| Crystal | Space group | Theory | Result | expt. |
|---|---|---|---|---|
| YbNi2 | Fd-3m | r²SCAN | interband contribution to ε_2 at 0.5 eV 60; interband contribution to ε_2 at 0.75 eV 50; interband contribution to ε_2 at 1 eV 50; interband contribution to ε_2 at 1.25 eV 35; interband contribution to ε_2 at 1.5 eV 25; interband contribution to ε_2 at 2 eV 20 | - |
| Cr3Pd7 | C2/m | r²SCAN | C46 2.9 GPa | - |
| LaCrZr2N4 | Cmcm | r²SCAN | mean atomic volume 13.1 A^3/atom | - |
| beta-NaGaO2 | - | PBEsol | mean atomic volume 13.2 A^3/atom | volume = 13.12 Å³/atom (diffraction) |
| Mg2RhGe | R3m | r²SCAN | plasma energy ħω_p 4.91 eV; RMS Fermi velocity 7.82 ×10⁵ m/s; figure of merit ρ_0λ 17.7 ×10⁻¹⁶ Ω m²; smallest principal plasma frequency 1.29 eV; ħω_p (max) 5.95 eV; ρλ along the most favorable axis 12.2 ×10⁻¹⁶ Ω m² | - |
| Sn7GeO16 | Immm | r²SCAN | crystallographic density D_x 6.84 g cm⁻³; formation energy ΔE_cp relative to the most competing phases 20 meV atom⁻¹; atomisation energy per atom 4.85 eV/atom | - |
| C11H15FN2O5 | C2 | HSE06 | calculated band-gap energy 4.32 eV | - |
| V2WRu | P4/mmm | r²SCAN | plasma energy ħω_p 4.70 eV; RMS Fermi velocity 5.33 ×10⁵ m/s; figure of merit ρ_0λ 13.1 ×10⁻¹⁶ Ω m²; smallest principal plasma frequency 4.63 eV; ħω_p (max) 4.85 eV; ρλ along the most favorable axis 11.9 ×10⁻¹⁶ Ω m² | - |